## BrO6PdRb (P312, trigonal)
mBEEF results
V/N: 15.5 A^3/atom

## Cl3RbSr (P4/mbm, tetragonal)
DFT-PBEsol results
V/N: 32.9 A^3/atom

## Se5Sr2Y2 (P21/m, monoclinic)
DFT-r2SCAN results
V/N: 28.7 A^3/atom

## Ge2NiZr2 (C2/m, monoclinic)
PET-OMat-S (machine-learned potential) results
V/N: 17.0 A^3/atom

## 3R-WS2 (R3m), at 1.5 GPa
r²SCAN+D3(BJ) results
V/N: 17.4 A^3/atom
measured: WS2 (R3m) at ambient pressure: volume 17.74 Å³/atom (diffraction)

## TiNi4Cu (F-43m), at 10 GPa
EAM (force field) results
V/N: 11.6 A^3/atom

## La4RhLi2In (R-3m)
MACE-MPA-0 (machine-learned potential) results
V/N: 27.2 A^3/atom

## Mn2AuGa (P4/mmm)
DFT-r2SCAN results
V/N: 15.5 A^3/atom

## 33R-CSi (R3m, rhombohedral), at 12 GPa
DFT-PBEsol results
V/N: 9.9 A^3/atom
measured: CSi (P3m1) at ambient pressure: volume 10.33 Å³/atom (diffraction)

## BaCa2Mg (I4/mmm, tetragonal)
DFT-r2SCAN results
V/N: 42.5 A^3/atom

## AlFe6Ti (P4/mmm, tetragonal)
DFT-r2SCAN results
V/N: 12.4 A^3/atom

## Au6Cu2Ge (C2/m, monoclinic)
DFT-r2SCAN results
V/N: 16.2 A^3/atom

## CaCu6Ge2 (P4/mmm, tetragonal)
DFT-r2SCAN results
V/N: 14.7 A^3/atom

## yttrium gallium garnet (Ga5O12Y3)
r²SCAN0 results
V/N: 11.4 A^3/atom
measured: volume 11.55 Å³/atom (diffraction)

## C49 Ge2Ti
DFT-r2SCAN results
V/N: 16.1 A^3/atom
measured: Ge2Ti (Fddd): volume 15.97 Å³/atom (diffraction)

## EuAu2In4 (Pnma)
DFT-r2SCAN results
V/N: 23.4 A^3/atom
measured: volume 23.12 Å³/atom (293 K, diffraction)